DFT results

Crystal & Symmetry & Case & experiment & Functional & Result \\
\hline
NaTlO2 & R-3m & -1% biaxial strain in the (0001) plane & - & PBEsol & lowest optical phonon at the zone centre (negative if imaginary) 135.2 cm⁻¹; mean lattice thermal conductivity at 300 K 5.935 W/(m K); lattice thermal conductivity across the c axis at 300 K 6.898 W/(m K); lattice thermal conductivity along the c axis at 300 K 4.008 W/(m K); mean lattice thermal conductivity at 300 K with a single isotope of each element 5.942 W/(m K) \\
Hf$_2$Ta$_3$NbC$_6$ & Cm & - & - & MACE-MPA-0 (machine-learned potential) & lowest optical phonon at the zone centre (negative if imaginary) 91.05 cm⁻¹ \\
NiCuRu & P3m1 & - & - & PET-OMat-S (machine-learned potential) & lowest optical phonon at the zone centre (negative if imaginary) 108.4 cm⁻¹ \\
B2NP & I-42d & - & - & PBEsol & lowest optical phonon at the zone centre (negative if imaginary) 391.4 cm⁻¹; mean electronic relative permittivity 7.864; long-wavelength refractive index (mean over directions) 2.804; birefringence (extraordinary less ordinary index) -0.007 \\
MoSiC$_2$ & P6$_3$mc & - & - & PET-OMat-S (machine-learned potential) & lowest optical phonon at the zone centre (negative if imaginary) 71.79 cm⁻¹ \\
TaNbMo$_2$ & Fm$\bar{3}$m & - & - & r2SCAN & lowest optical phonon at the zone centre (negative if imaginary) 190.8 cm⁻¹; electron-phonon coupling constant λ 0.272; electrons' mean free path at 300 K 15.73 nm \\
hcp Ag & P6$_3$/mmc & - & - & PET-MAD-S 1.6 (machine-learned potential) & lowest optical phonon at the zone centre (negative if imaginary) 66.91 cm⁻¹ \\
rutile SnO2 & P42/mnm & -1% biaxial strain in the (001) plane & - & MACE-MPA-0+D3(BJ) (machine-learned potential) & lowest optical phonon at the zone centre (negative if imaginary) 87.76 cm⁻¹ \\
InGa$_2$AlP$_4$ & P$\bar{4}$m2 & - & - & PBEsol & lowest optical phonon at the zone centre (negative if imaginary) 69.42 cm⁻¹; mean lattice thermal conductivity at 300 K 31.53 W/(m K); lattice thermal conductivity across the c axis at 300 K 35.66 W/(m K); lattice thermal conductivity along the c axis at 300 K 23.29 W/(m K); mean lattice thermal conductivity at 300 K with a single isotope of each element 32.22 W/(m K) \\
RuCoNiAl$_3$ & P4mm & - & - & SevenNet-0 (machine-learned potential) & lowest optical phonon at the zone centre (negative if imaginary) 101.6 cm⁻¹ \\
GaBAs$_2$ & P$\bar{4}$m2 & (001) biaxial strain, ε = +1% & - & PBEsol & lowest optical phonon at the zone centre (negative if imaginary) 106.3 cm⁻¹; mean lattice thermal conductivity at 300 K 47.36 W/(m K); lattice thermal conductivity across the c axis at 300 K 52.22 W/(m K); lattice thermal conductivity along the c axis at 300 K 37.65 W/(m K); mean lattice thermal conductivity at 300 K with a single isotope of each element 49.93 W/(m K) \\
RuCuAl & I4mm & on the lattice of NiCuAl & - & PET-OMat-S (machine-learned potential) & lowest optical phonon at the zone centre (negative if imaginary) 219.1 cm⁻¹ \\
MgBe$_2$N$_2$ & P$\bar{3}$m1 & under 1.5 GPa & - & PBEsol & lowest optical phonon at the zone centre (negative if imaginary) 330.8 cm⁻¹; mean lattice thermal conductivity at 300 K 42.93 W/(m K); lattice thermal conductivity across the c axis at 300 K 49.78 W/(m K); lattice thermal conductivity along the c axis at 300 K 29.24 W/(m K); mean lattice thermal conductivity at 300 K with a single isotope of each element 45.15 W/(m K) \\
delta-TiH2 & Fm-3m & at 2 GPa & - & PET-OMAD-S (machine-learned potential) & lowest optical phonon at the zone centre (negative if imaginary) 1204 cm⁻¹ \\
HfTi$_2$VO$_8$ & Pm & - & - & PET-OMat-S+D3(BJ) (machine-learned potential) & lowest optical phonon at the zone centre (negative if imaginary) -133.7 cm⁻¹ \\
vacancy-ordered double perovskite Rb2PdBr6 & Fm-3m & - & - & PBEsol & lowest optical phonon at the zone centre (negative if imaginary) 24.20 cm⁻¹ \\
BiSbSeTe$_2$ & R3m & - & - & PBEsol+D3(BJ) & lowest optical phonon at the zone centre (negative if imaginary) 49.81 cm⁻¹ \\
T2-MgAl$_2$C$_2$ & P$\bar{3}$m1 & under uniaxial strain of -1% in the [11$\bar{2}$0] direction & - & PBEsol & lowest optical phonon at the zone centre (negative if imaginary) 217.0 cm⁻¹; mean lattice thermal conductivity at 300 K 18.27 W/(m K); lattice thermal conductivity across the c axis at 300 K 20.47 W/(m K); lattice thermal conductivity along the c axis at 300 K 13.87 W/(m K); mean lattice thermal conductivity at 300 K with a single isotope of each element 18.75 W/(m K) \\
BaPb$_2$As$_2$ & P$\bar{3}$m1 & - & - & PET-MAD-S 1.6 (machine-learned potential) & lowest optical phonon at the zone centre (negative if imaginary) 53.04 cm⁻¹ \\
GaAlP$_2$ & P3m1 & - & - & PBEsol & lowest optical phonon at the zone centre (negative if imaginary) 85.68 cm⁻¹; mean lattice thermal conductivity at 300 K 49.14 W/(m K); lattice thermal conductivity across the c axis at 300 K 53.74 W/(m K); lattice thermal conductivity along the c axis at 300 K 39.95 W/(m K); mean lattice thermal conductivity at 300 K with a single isotope of each element 50.23 W/(m K) \\
InAl$_2$P$_2$As & P3m1 & - & - & PBEsol & lowest optical phonon at the zone centre (negative if imaginary) 56.92 cm⁻¹; mean lattice thermal conductivity at 300 K 29.55 W/(m K); lattice thermal conductivity across the c axis at 300 K 34.37 W/(m K); lattice thermal conductivity along the c axis at 300 K 19.92 W/(m K); mean lattice thermal conductivity at 300 K with a single isotope of each element 29.61 W/(m K) \\
TiMoSi & I4$_1$md & - & - & r2SCAN & lowest optical phonon at the zone centre (negative if imaginary) -114.4 cm⁻¹ \\
calcite (CaCO$_3$) & - & - & thermal conductivity 3.6 W/(m K) (calcite, average value), thermal conductivity 0.046 W/(cm K) (single crystal, in the basal plane, at 273 or 293 K), thermal conductivity 5.44 W/(m K) (calcite, single crystal, along c, 273 K) & PBEsol & lowest optical phonon at the zone centre (negative if imaginary) 98.33 cm⁻¹; mean lattice thermal conductivity at 300 K 3.046 W/(m K); lattice thermal conductivity across the c axis at 300 K 3.042 W/(m K); lattice thermal conductivity along the c axis at 300 K 3.056 W/(m K); mean lattice thermal conductivity at 300 K with a single isotope of each element 3.054 W/(m K) \\
HfTi$_2$NbN$_4$ & P$\bar{6}$m2 & - & - & PET-OMAD-S (machine-learned potential) & lowest optical phonon at the zone centre (negative if imaginary) 93.45 cm⁻¹ \\
RuIrAgCu & P3m1 & - & - & r2SCAN & lowest optical phonon at the zone centre (negative if imaginary) 55.12 cm⁻¹ \\
TiAgGa$_2$ & I$\bar{4}$m2 & - & - & PBEsol & lowest optical phonon at the zone centre (negative if imaginary) 98.42 cm⁻¹; resistivity from phonons at 300 K (in the basal plane) 38.10 μΩ cm; resistivity from phonons at 300 K (along c) 24.54 μΩ cm; electron-phonon coupling constant λ 0.594; electrons' mean free path at 300 K 3.453 nm \\
Mg$_2$Ni$_3$N & R$\bar{3}$m & - & - & SevenNet-0 (machine-learned potential) & lowest optical phonon at the zone centre (negative if imaginary) -269.2 cm⁻¹ \\
InScAl$_2$N$_4$ & R$\bar{3}$m & with the lattice vectors of YScAl$_2$N$_4$ & - & PET-MAD-S 1.6 (machine-learned potential) & lowest optical phonon at the zone centre (negative if imaginary) 115.1 cm⁻¹ \\
hexagonal close-packed Lu & - & under 2 GPa & Lu (P63/mmc) at ambient pressure: resistivity 76.6 μΩ cm (in the basal plane, 295 K, handbook value), resistivity 34.7 μΩ cm (single crystal, along c, 298 K), electron–phonon coupling constant 0.31 & r2SCAN & lowest optical phonon at the zone centre (negative if imaginary) 70.90 cm⁻¹; resistivity from phonons at 300 K (in the basal plane) 68.48 μΩ cm; resistivity from phonons at 300 K (along c) 29.98 μΩ cm; electron-phonon coupling constant λ 0.685; electrons' mean free path at 300 K 2.303 nm \\
TiWMoNi & F$\bar{4}$3m & - & - & EAM (force field) & lowest optical phonon at the zone centre (negative if imaginary) 179.8 cm⁻¹ \\
Li$_3$La & Pm$\bar{3}$m & - & - & PBE & lowest optical phonon at the zone centre (negative if imaginary) -78.38 cm⁻¹ \\
AlBP$_2$ & P$\bar{4}$m2 & (110) biaxial strain, ε = -1.5% & - & PBE & lowest optical phonon at the zone centre (negative if imaginary) 185.2 cm⁻¹ \\